Calculated properties

Task: estimate the r²SCAN+D3(BJ) result for Ga2TeS (space group P63mc) (+1.6% biaxial strain in the (0001) plane).
Answer: lowest optical phonon at the zone centre (negative if imaginary) 18.08 cm⁻¹

Task: estimate the r2SCAN meta-GGA result for ScPt3 on 3C-SiC(001).
Answer: interface energy 1.20 J/m²

Task: estimate the r2SCAN meta-GGA result for C3Cr4Zn3Zr2 (space group C2/c, #15).
Answer: states at the Fermi level per eV per atom of its element (Zr 4d) 0.45, states at the Fermi level per eV per atom of its element (Cr 3d) 0.73, states at the Fermi level per eV per atom of its element (Zn 3d) 0.015 and states at the Fermi level per eV per atom of its element (C 2p) 0.12

Task: estimate the r²SCAN+rVV10 result for InF3(01-12) with a Cr2AlC(0001) overlayer, fit 2.
Answer: shortest distance across 1.77 Å and interface dipole 0.421 eV

Task: estimate the r2SCAN meta-GGA result for BiVO4 (space group C2/c).
Answer: electrons per atom (filled shells, O 2p) 4.8 and band centre from the valence band top (filled shells, O 2p) -2.05 eV

Q: What does an optimally tuned hybrid (PBE-based, with a spin-orbit correction) give for t-HfO2?
A: The calculated excess of the least direct gap over the band gap, by the optimally tuned hybrid is 0.07 eV.

Task: estimate the r²SCAN with spin–orbit coupling result for electrons in vaterite-type YBO3 (space group C2/c).
Answer: Seebeck coefficient at 900 K (doping 1e+18 per cm³) -784 μV/K, Seebeck coefficient at 900 K (doping 1e+19 per cm³) -585 μV/K, Seebeck coefficient at 900 K (doping 1e+20 per cm³) -388 μV/K and Seebeck coefficient at 900 K (doping 1e+21 per cm³) -196 μV/K

Q: What does r²SCAN+U give for V3Mo(PO4)6 (space group P1)?
A: The mean spins with what they induce (Mo) is 2 μB.

Task: estimate the r2SCAN meta-GGA result for half-Heusler ScNiBi (space group F-43m) (at 600 K).
Answer: lattice thermal conductivity 5.2 W/(m K), isotopically pure lattice thermal conductivity 5.3 W/(m K), lattice thermal conductivity in 100 nm grains 3.7 W/(m K), lattice thermal diffusivity 2.6 mm²/s, isochoric heat capacity 2.05 MJ/(m³ K) and heat capacity weighted anharmonic linewidth percent of frequency 1.2

Q: What does DFT-LDA give for Te (space group P3121) (+2.4% uniaxial strain along [0001])?
A: The calculated smallest direct gap is 0.209 eV.
When unstrained Te (P3121) is measured, the band gap is 0.33 eV.

Task: estimate the r²SCAN+U shifted to the HSE06 gap result for Ba3Hf2MoO9 (space group C2/m, #12).
Answer: refractive index at long wavelengths 2.17, electronic permittivity 4.73, refractive index at 589 nm 2.26, birefringence at long wavelengths 0.038, birefringence at 589 nm 0.056 and onset of direct absorption at 1 per μm 3.21 eV

Task: estimate the r2SCAN meta-GGA result for a (0001)-oriented surface of Co3Sc2Si (space group P63/mmc, #194).
Answer: work function 3.34 eV

Q: What does r²SCAN shifted to the HSE06 gap give for La3NaS7Si (space group P63, #173)?
A: The refractive index at 589 nm (across c) is 2.55 and the refractive index at 589 nm (along c) is 2.56.

Task: estimate the r²SCAN+U result for KNiO2 (space group P-3m1).
Answer: density 3.35 g/cm³

Task: estimate the r2SCAN meta-GGA result for alpha-B (+2.4% biaxial strain in (0001), no Poisson relaxation).
Answer: lowest optical phonon at the zone centre (negative if imaginary) 478.2 cm⁻¹, mean electronic relative permittivity 8.971, long-wavelength refractive index (mean over directions) 2.995 and birefringence (extraordinary less ordinary index) -0.437
Experimentally, unstrained B (beta-rhombohedral, R-3m) has an electronic permittivity of 8.4 (polycrystal, short-wavelength side of the 21 um absorption band). Experimentally, unstrained B (phase not stated) has a refractive index of 3.38 (polycrystal, at 650 nm, about 1000 ppm impurities, mainly carbon).

Task: estimate the r2SCAN meta-GGA result for In6SnBi (space group P4/mmm).
Answer: states at the Fermi level per eV per atom of its element (In 5s) 0.14, states at the Fermi level per eV per atom of its element (In 5p) 0.29, states at the Fermi level per eV per atom of its element (Sn 5s) 0.077, states at the Fermi level per eV per atom of its element (Sn 5p) 0.45, states at the Fermi level per eV per atom of its element (Bi 6s) 0.039 and states at the Fermi level per eV per atom of its element (Bi 6p) 0.52

Q: What does r²SCAN+rVV10 with HSE06 band edges give for a TeO2/MoS2 heterobilayer?
A: The electron barrier from the lower sheet into the upper is 1.19 eV.

Task: estimate the r2SCAN meta-GGA result for Ba2NdCu3O6 (space group P4/mmm).
Answer: Neel temperature without 4f moments 190 K, mean field temperature without 4f moments 343 K, Curie Weiss temperature without 4f moments -320 K, magnon bandwidth 414 meV, fastest magnon speed 120 km/s and slowest magnon speed 10 km/s

Task: estimate the r²SCAN+rVV10 with HSE06 band edges result for a substitutional S impurity at the Cl site (S_Cl) in Cl19LiNb6 (space group Pmma, #51) (4j, frac. coords. 0.15 0.5 0.93).
Answer: unpaired electrons (charge +1) 0.00, unpaired electrons (charge 0) 1 and unpaired electrons (charge -1) 0.00

Task: estimate the G0W0 with spin-orbit coupling result for Cd3Te2S (space group P3m1).
Answer: calculated band gap 0.97 eV

Q: What does r2SCAN meta-GGA give for Mg3CdS4 (space group P-43m)?
A: The gap slope with pressure is 69.4 meV/GPa, the calculated gap slope with log volume is -4.16 eV, the calculated least direct gap slope with log volume is -4.16 eV and the hydrostatic bulk modulus is 59.9 GPa.

Q: What does r²SCAN+U give for CrLi2O4Ti (space group Pnma, #62)?
A: The energy above hull is 37 meV/atom and the density is 4.06 g/cm³.

Q: What does r²SCAN with HSE06 band edges give for interstitial N in YWN3 (space group C2/c) (in the growth that favours it most) (remark: further charges may be stable)?
A: The formation energy with Fermi level at valence band top (charge -3) is 11.25 eV.

Q: What does DFT-LDA give for BiI6InRb2 (space group R3, #146)?
A: The mean electron mass is 0.21 m_e.

Task: estimate the r2SCAN meta-GGA result for Mo4Nb2Si5 (space group Ibam, #72).
Answer: interband ε2 (0.5 eV) 104, interband ε2 (0.75 eV) 58, interband ε2 (1 eV) 36, interband ε2 (1.25 eV) 27, interband ε2 (1.5 eV) 23 and interband ε2 (2 eV) 21

Task: estimate the r²SCAN+rVV10 result for CdAt2 (space group P-3m1).
Answer: field gradient Vzz (Cd) -0.26 ×10²¹ V/m², field gradient's asymmetry (Cd) 0.00, field gradient Vzz (At) -5.94 ×10²¹ V/m² and field gradient's asymmetry (At) 0.00

Task: estimate the r²SCAN+rVV10 result for AgGaTe2 (space group P21/c).
Answer: volume 29.4 Å³/atom
Experimentally, AgGaTe2 (I-42d) has a volume of 29.51 Å³/atom (diffraction).

Q: What does r2SCAN meta-GGA give for AgF6Mg (space group P-1, #2)?
A: The energy above hull is 32 meV/atom, the cohesive energy is 3.23 eV/atom and the density is 4.12 g/cm³.

Q: What does r2SCAN meta-GGA give for YSi3 (space group Cmcm) (remark: metallic, and in good metals electrons carry most of the heat)?
A: The bulk over shear modulus is 1.39, the longitudinal sound speed is 6.87 km/s, the transverse sound speed is 4.16 km/s, the mean sound speed is 4.60 km/s, the Debye temperature is 513 K and the minimum lattice thermal conductivity is 1.2 W/(m K).

Q: What does HSE06 hybrid DFT give for Co2O7Sc2 (space group I41/a, #88)?
A: The sizes of the largest moments within atomic spheres (Co) is 1.01 μB.

Task: estimate the r2SCAN meta-GGA result for As4HfNi2Pt2Zr2 (space group Pm, #6).
Answer: plasma frequency 1.14 eV, rms Fermi velocity 1.78 ×10⁵ m/s, resistivity times mean free path 70.7 ×10⁻¹⁶ Ω m², lowest plasma frequency 0.76 eV, highest plasma frequency 1.34 eV and resistivity times mean free path along best axis 53.2 ×10⁻¹⁶ Ω m²

Task: estimate the Meep, on r²SCAN+U with the gap of HSE06 result for O4RhV (space group P43, #78).
Answer: wire grid's extinction ratio at 365 nm 23.9 dB and wire grid's transmittance at 365 nm 66 %